| crystal | symmetry | system | functional | remark | result | observed |
|---|---|---|---|---|---|---|
| Rb2CeYSe4 | P2/m | - | r²SCAN+rVV10 shifted to the HSE06 gap | - | RI (λ = 589 nm, ⊥ ab plane) 2.08; refractive index n along [010] at λ = 589 nm 2.18; refractive index for 589 nm light polarised parallel to the a-axis 2.19 | - |
| Li2MgCl4 | Cmmm | - | RS-DDH | - | theoretical lowest direct bandgap 8.773 eV | - |
| Na4PbO4 | P-1 | Pb on the Na site (PbNa), on the 2i (0.24, 0.98, 0.57) site | r²SCAN with HSE06 band edges | further charges may be stable | ZPL energy for electron capture by the +2 charge state 1.88 eV; relaxation energy E_rel (electron capture, initial charge +2) 0.72 eV; average phonon energy for electron capture in charge state +2 40 meV; lower limit on the Huang–Rhys factor for electron capture by a center of charge +2 18.2; classical NMP barrier (e⁻ capture, initial charge state +2) 0.47 eV; E_em (radiative e⁻ capture, initial charge +2) 1.16 eV | - |
| VMo | P4/nmm | m/n superlattice, m = 4, n = 4 | DFT (r2SCAN) | - | formation energy per atom -0.05 eV per atom | - |
| B-Ta2O5 | C2/c | In-for-Ta substitution (InTa), on 1 of 8 sublattice sites | mBJ | - | total spin moment per cell 2 Bohr magnetons; highest spin magnetic moment among all atomic sites 0.776 Bohr magnetons | - |
| Li2CaAsP | Fmm2 | Fmm2-type ordering | hybrid DFT (HSE06) | doubtful: it includes the strain energy of another functional's geometry | formation energy per atom -0.90 eV per atom | - |
| R-3m SrSn2As2(0001)/P42/mnm MgF2(100) | - | - | r²SCAN+rVV10 | - | shortest distance across the interface 3.03 Å; interface dipole potential step ΔV -0.13 eV | - |
| KIn(TeO3)2 | Pnma | at 300 kelvin | DFT (r2SCAN) | - | frequency ω at which the normalized cumulative κ_L of 100 nm grains reaches 50% 42 cm^-1; frequency ω at which the normalized cumulative κ_L of 100 nm grains reaches 90% 177 cm^-1 | - |
| MgVF6 | C2 | - | r²SCAN+U | - | Mg-site V_zz 0.57 ×10²¹ V/m²; Mg quadrupolar asymmetry parameter η_Q 0.92; Mg quadrupolar coupling constant C_Q (absolute value) 2.75 MHz; highest NQR transition frequency for Mg 0.736 MHz; V-site V_zz 10.6 ×10²¹ V/m²; V quadrupolar asymmetry parameter η_Q 0.04 | - |
| NbV2W3Mo6 | Cmmm | - | DFT (r2SCAN) | - | avg. Bader charge (Nb) 0.37 e; avg. Bader charge (V) 0.54 e; avg. Bader charge (W) -0.10 e; avg. Bader charge (Mo) -0.19 e | - |
| ordered Cd0.2Hg0.8Se0.4Te0.6 | C2/m | - | SevenNet-0 (machine-learned potential) | without LO-TO splitting | top zone-centre optical mode 127 cm^-1 | - |
| Sb2Te5 | C2/m | - | r²SCAN+rVV10 | - | splitting of the top two valence bands 0.46 eV | - |
| CsAg(NO3)2 | C2/m | - | DFT (r2SCAN) | without LO-TO splitting | top zone-centre optical mode 1490 cm^-1 | - |
| Sb4Te3Se3 | Cm | - | HSE06 + SOC | - | intrinsic Seebeck coefficient along the direction of highest electrical conductivity at 300 K -16 μV K⁻¹; intrinsic Seebeck coefficient along the direction of highest electrical conductivity at 600 K -4 μV K⁻¹; intrinsic Seebeck coefficient along the direction of highest electrical conductivity at 900 K 1 μV K⁻¹; thermoelectric power of the undoped crystal along its second-best conducting axis at 300 K -35 μV K⁻¹; thermoelectric power of the undoped crystal along its second-best conducting axis at 600 K -23 μV K⁻¹; thermoelectric power of the undoped crystal along its second-best conducting axis at 900 K -10 μV K⁻¹ | - |
| Ta2Te2Se | C2/m | - | r²SCAN+rVV10 | - | real part of the dielectric constant at a wavelength of 633 nm 12; imaginary part of the dielectric function at 633 nm 9.3 | - |
| Ba2SrSb2 | P-3m1 | - | HSE12 | - | electron band mass 0.38 m₀ | - |
| FeV2O6 | P42nm | - | r²SCAN+U | - | energy above the ground-state hull 60 meV per atom; mass per unit volume 4.72 g/cm^3 | - |
| Rb3Hg4Bi2 | C2/m | - | DFT-PBEsol | - | formation energy per atom -0.30 eV per atom | - |
| TlPbInCl6 | P312 | - | r²SCAN+rVV10 | - | energy above the ground-state hull 51 meV per atom; atomization energy per atom 3.15 eV per atom; mass per unit volume 4.32 g/cm^3; formation enthalpy with spin-orbit coupling -1.316 eV per atom | - |
| SrIr2Ge2 | I4/mmm | - | DFT (r2SCAN) | - | formation energy per atom -0.72 eV per atom | - |
| Sr2HgO2I2 | C2/m | - | hybrid DFT (HSE06) | - | theoretical minimum direct band gap 4.32 eV; theoretical band gap with SOC 3.71 eV; theoretical minimum vertical band gap in the presence of SOC 4.05 eV | - |
| TlMnF6 | P-1 | - | r²SCAN+U | - | energy above the ground-state hull 24 meV per atom; mass per unit volume 5.56 g/cm^3; formation enthalpy with spin-orbit coupling -2.357 eV per atom | - |
| Ca2LaZn4Si4 | Immm | - | DFT (r2SCAN) | - | 3p orbital population per Si atom (occupied states) 3.8; centroid of the occupied Si 3p PDOS (E_F = 0) -2.90 eV | - |
| Ni4Pt5Ag | P4/mmm | - | DFT (r2SCAN) | - | real part of the dielectric constant at a wavelength of 633 nm -14; imaginary part of the dielectric function at 633 nm 21 | - |
| RbAgScCl5 | C2/c | - | r²SCAN+rVV10 | - | centroid of the occupied Cl 3p PDOS (E_VBM = 0) -2.40 eV | - |
| schafarzikite-type ZnSb2O4 | - | Ni-for-Zn substitution (NiZn) | r²SCAN with HSE06 band edges | - | ZPL energy for electron capture by the +1 charge state 2.78 eV; relaxation energy E_rel (electron capture, initial charge +1) 0.97 eV; average phonon energy for electron capture in charge state +1 66 meV; lower limit on the Huang–Rhys factor for electron capture by a center of charge +1 14.7; E_em (radiative e⁻ capture, initial charge +1) 1.81 eV | - |
| K2Ag4S3 | C2/m | - | hybrid DFT (HSE06) | - | theoretical band gap E_g 0.87 eV | - |
| Sr2Ag2Al | Immm | (100) surface | DFT (r2SCAN) | on (100), N next to Sr, H to Ag | DFT-r2SCAN energy of side-by-side NH3 dissociation products -1.43 eV | - |
| Tl6PbBr8 | R-3 | - | r²SCAN shifted to the HSE06 gap + SOC | - | RI at 589 nm (polarization ⊥ c) 2.42; RI at 589 nm (along c) 2.44 | - |
| Mg2Ag8Zn | Imm2 | - | DFT (r2SCAN) | - | real part of the dielectric constant at a wavelength of 633 nm -20; imaginary part of the dielectric function at 633 nm 5.6 | - |
| ErAs on Si(001) | - | - | r²SCAN with HSE06 band edges | this method failed its lab check; 4f levels left out | n-SBH 0.24 eV; p-SBH 0.88 eV | - |
| scheelite-type CaMoO4 | I41/a | biaxial ε_∥ = +3%, (110) plane | DFT-PBEsol | - | theoretical lowest direct bandgap 3.323 eV | unstrained CaMoO4 (tetragonal scheelite, I41/a): band gap 3.79 eV (powder, UV-vis diffuse reflectance) |